DFT results

Within DFT (r2SCAN), tetragonal CaRhSn [P4/nmm, #129] is found to have a calculated band gap of 0.00 eV.

Within DFT-PBEsol, orthorhombic Cs2AuAs [Cmcm, #63] is found to have a calculated band gap of 0.74 eV.

triclinic CuV2O6 [P-1, #2] was studied in N12-SX, where its calculated band gap equals 3.50 eV.

Within DFT (r2SCAN), monoclinic Na4Sn3S8 [C2/c, #15] is found to have a calculated band gap of 2.15 eV.

CsMgZn3As3 [Pmm2] (on the lattice of CsCdZn3As3) was studied in hybrid DFT (HSE06), where its calculated band gap equals 0.99 eV.

Within HSE06+D3, a nanosheet of rhombohedral Sb2S2Te [R-3m, #166] (1 layer) is found to have a calculated band gap of 1.52 eV.

Measurements on As2Te2Se (amorphous) find an optical gap of 0.83 eV (298 K, glass; edge at 15% transmission, 0.178 cm thick (absorption about 8 cm-1), optical transmission). Within hybrid DFT (HSE06), rhombohedral As2Te2Se [R-3m, #166] is found to have a calculated band gap of 0.82 eV.

As measured, Ag2CrO4 (Pnma) has a band gap of 1.74 eV (orthorhombic, powder, UV-vis diffuse reflectance). orthorhombic Ag2CrO4 (on the r2SCAN structure) was studied in PBEsol+DMFT at 600 K, paramagnetic, where its calculated band gap equals 0.70 eV.